DFT results

| formula | symmetry | case | measured | functional | remark | result |
|---|---|---|---|---|---|---|
| TaFeCoNi | Pmmm | - | - | DFT-r2SCAN | - | log moment slope with log volume 1.60; hydrostatic bulk modulus 225 GPa |
| tetragonal LaNiCuP2 (lanthanum nickel copper phosphide) | No. 119 | - | - | DFT-r2SCAN | - | states at the Fermi level 0.47 per eV per atom |
| monoclinic Nb-W-Mo compound NbW2Mo4 | No. 12 | at a pressure of 12 GPa | - | DFT-PBEsol | - | density of states within about 0.2 eV of the Fermi level 0.486 states/eV per atom |
| rhombohedral Sc-Pd compound Sc3Pd4 | No. 148 | - | - | DFT-r2SCAN | - | plasma frequency 3.10 eV; rms Fermi velocity 3.77 ×10⁵ m/s; resistivity times mean free path 20.6 ×10⁻¹⁶ Ω m²; lowest plasma frequency 3.00 eV; highest plasma frequency 3.15 eV; resistivity times mean free path along best axis 20.4 ×10⁻¹⁶ Ω m² |
| monoclinic NaGaW2O8 (sodium gallium tungsten oxide) | No. 13 | - | - | AMSET without the carriers' screening of phonons (r2SCAN's bands fitted to HSE06's, with spin-orbit coupling) | - | share of polar phonons in the pure crystal's scattering of electrons at 900 K 97 %; ratio of the best axis's peak power factor with electrons at 900 K by AMSET to the worst axis's at that doping 79.0; peak power factor with electrons at 900 K by AMSET along the best axis 1.8 μW/(cm K²); conductivity with 10¹⁹ electrons per cm³ at 900 K by AMSET 0.00 S/cm; mobility with 10¹⁹ electrons per cm³ at 900 K by AMSET 0.0 cm²/(V s) |
| monoclinic Sc6ON5 | No. 12 | - | - | DFT-r2SCAN | - | electrons per atom (filled shells, Sc 3d) 1.4; band centre from the Fermi level (filled shells, Sc 3d) -4.09 eV; electrons per atom (filled shells, O 2p) 5.0; band centre from the Fermi level (filled shells, O 2p) -6.18 eV; electrons per atom (filled shells, N 2p) 4.3; band centre from the Fermi level (filled shells, N 2p) -4.03 eV |
| trigonal LiBaRh2As2 (lithium barium rhodium arsenide) | No. 164 | - | - | DFT-r2SCAN | - | volume 20 Å³/atom |
| KBe2BO3F2 | R-3c | - | KBe2BO3F2 (R32): optical gap = 8.43 eV (UV absorption edge) | HSE03 | - | calculated smallest direct gap 7.889 eV |
| AlSb (aluminum antimonide) | - | europium at the aluminum position, under the most favorable growth conditions for the defect | - | r2SCAN+rVV10 with HSE06 band edges | - | formation energy with Fermi level at valence band top (charge +2) 2.87 eV; formation energy with Fermi level at valence band top (charge +1) 1.97 eV; formation energy with Fermi level at valence band top (charge 0) 2.48 eV; formation energy with Fermi level at valence band top (charge -1) 3.17 eV; formation energy with Fermi level at valence band top (charge -2) 5.28 eV |
| BaSrMgSi2O7 | P21 | - | - | DFT-r2SCAN | - | elastic constant (C46) 0.5 GPa |
| InGaZnO4 | P2/m | Li on Zn's site next to interstitial F, an ordered alloy | - | PBE0 | Li_Zn–F_i(+2) can rearrange into a lower defect; Li_Zn–F_i can rearrange into a lower defect | transition level above valence band (+2/+1) 0.46 eV |
| trigonal Lu2O2S | No. 164 | - | - | DFT-r2SCAN | - | mean Bader basin volume (Lu) 12.4 Å³; mean Bader basin volume (O) 13.4 Å³; mean Bader basin volume (S) 25.2 Å³ |
| Ag2MgGeTe4 | I-42m | - | - | r2SCAN+rVV10 shifted to the HSE06 gap | - | refractive index at long wavelengths 3.05; electronic permittivity 9.32; refractive index at 589 nm 2.85; birefringence at long wavelengths 0.167; birefringence at 589 nm 0.454; onset of direct absorption at 1 per μm 0.84 eV |
| monoclinic Pt2SnSTe5 | No. 8 | - | - | r2SCAN+D3(BJ) | - | density of states within about 0.4 eV of the Fermi level 0.264 states/eV per atom |
| tetragonal Mg-W-Cu compound Mg2WCu3 | No. 123 | lattice fixed to that of Mg2WRh3 | - | WC | - | density of states within about 0.2 eV of the Fermi level 0.426 states/eV per atom |
| hexagonal Na3As (sodium arsenide) | No. 194 | valence-band holes | - | r2SCAN + spin-orbit coupling | The undoped crystal's own electrons and holes change the coefficient by 10 μV/K or more up to 10¹⁸ per cm³ at 600 K and up to 10¹⁹ at 900 K, and the second set's often at heavier doping and lower temperature too. Those values, of which some even have their sign reversed, hang on the gap, and on giving electrons and holes the same relaxation time. r2SCAN usually makes a gap too narrow. HSE06 gives these bands a gap of 0.66 eV | highest power factor over relaxation time (with a coefficient of at least 100 microvolt per K, 300 K) 12 ×10¹⁰ W/(m K² s) |
| tetragonal Ga2Cu2IrNiTi2 | No. 115 | - | - | DFT-r2SCAN | - | states at the Fermi level per eV per atom of its element (Ti 3d) 1.23; states at the Fermi level per eV per atom of its element (Ni 3d) 0.35; states at the Fermi level per eV per atom of its element (Ir 5d) 0.51; states at the Fermi level per eV per atom of its element (Cu 3d) 0.27; states at the Fermi level per eV per atom of its element (Ga 4s) 0.022; states at the Fermi level per eV per atom of its element (Ga 4p) 0.35 |
| monoclinic Al2VO5 (aluminum vanadium oxide) | No. 15 | start: HSE06 | - | DFT (HSE06) | - | band gap of the HSE06 run from which G0W0 starts 3.25 eV |
| La3SbAs2 | Immm | - | - | r2SCAN+rVV10 | - | mean Bader basin volume (La) 23.5 Å³; mean Bader basin volume (Sb) 42.6 Å³; mean Bader basin volume (As) 37.0 Å³ |
| BaPt2In2 | I4/mmm | - | - | DFT-r2SCAN | - | nearest neighbours (Pt–Pt) 2.71 Å; nearest neighbours (Pt–In) 2.77 Å; nearest neighbours (Ba–Pt) 3.50 Å |
| Y3InS6 | Pnnm | - | - | DFT-r2SCAN | - | electron density of states mass 0.70 m_e; effective density of conduction states at 300 K 1.5e+19 per cm³; distance to the next conduction band 0.00 eV; hole mass 1.4 m_e; hole density of states mass 1.5 m_e; effective density of valence states at 300 K 4.7e+19 per cm³ |
| monoclinic CsK2Np3S8 (cesium potassium neptunium sulfide) | No. 7 | - | - | r2SCAN+rVV10 | - | hole mass (at 5° from c) 4.2 m_e; hole mass (at 5° from the normal to the bc plane) 5.8 m_e; hole mass (along b) 7.2 m_e |
| hexagonal ScW2C3 (scandium tungsten carbide) | No. 194 | (10-14)-oriented surface | - | DFT-r2SCAN | - | surface energy 2.9 J/m2 |
| BaTi2O5 | C2 | - | - | DFT-r2SCAN | signs depend on the cell's orientation | electrons' part of the Pockels coefficient (r43) -0.42 pm/V; electrons' part of the Pockels coefficient (r22) -1.59 pm/V; electrons' part of the Pockels coefficient (r61) -0.47 pm/V; electrons' part of the Pockels coefficient (r41) -0.03 pm/V; electrons' part of the Pockels coefficient (r12) -0.47 pm/V; electrons' part of the Pockels coefficient (r32) -0.44 pm/V |